crystal; space group; system; method; remark; result; observed
RbZnBr3; Cmc21, #36; -; hybrid DFT (HSE06); -; "calculated direct band gap 4.81 eV; calculated fundamental gap including spin–orbit effects 4.68 eV; calculated Eg^dir (with SOC) 4.68 eV"; -
(CH4)8(CS2); P1; -; hybrid DFT (HSE06); -; calculated direct band gap 4.75 eV; -
Bi2Hg3S2Cl8; C2/m, #12; structure relaxed with r2SCAN+rVV10; G₀W₀@r2SCAN; -; calculated direct band gap 4.75 eV; band gap = 3.26 eV (optical measurement)
Ca4NF5; Immm, #71; -; hybrid DFT (HSE06); -; "calculated direct band gap 3.57 eV; calculated fundamental gap including spin–orbit effects 3.57 eV"; -
Cu2GeSe2S; Cc, #9; -; hybrid DFT (HSE06); -; "calculated direct band gap 0.87 eV; calculated fundamental gap including spin–orbit effects 0.85 eV; D_calc 5.20 g/cm3; decomposition energy (negative if stable) 0 meV atom⁻¹"; -
Ca2Ag3AsO6; C2/m; -; DFT (r2SCAN); -; calculated direct band gap 1.50 eV; -
SrTiF6·2H2O; P21/c, #14; -; hybrid DFT (HSE06); -; "calculated direct band gap 6.36 eV; calculated fundamental gap including spin–orbit effects 6.34 eV"; -
SiAsS; P-1, #2; -; GW (G₀W₀@r2SCAN); -; "calculated direct band gap 2.88 eV; quasiparticle weight at the valence band maximum 0.78; QP renormalization factor Z_CBM 0.79; calculated fundamental gap including spin–orbit effects 2.32 eV; calculated Eg^dir (with SOC) 2.88 eV"; -
PuI2; P63mc, #186; -; hybrid DFT (HSE06); -; calculated direct band gap 0.46 eV; -
SiO2; Ia-3d, #230; -; hybrid DFT (HSE06); -; "calculated direct band gap 7.61 eV; calculated fundamental gap including spin–orbit effects 7.59 eV"; "SiO2 (P42/mnm): optical gap = 8.75 eV (single crystal, 290 K, optical absorption threshold); SiO2 (quartz, P3121): band gap = 9.0 eV (approximate)"
C8H8CdN6S2; P21/c, #14; -; hybrid DFT (HSE06); -; "calculated direct band gap 5.42 eV; calculated fundamental gap including spin–orbit effects 5.41 eV"; -
Ba3Er2O5Cl2; I4/mmm, #139; -; GW (G₀W₀@r2SCAN); 4f levels left out; "calculated direct band gap 5.93 eV; quasiparticle weight at the valence band maximum 0.76; QP renormalization factor Z_CBM 0.85"; -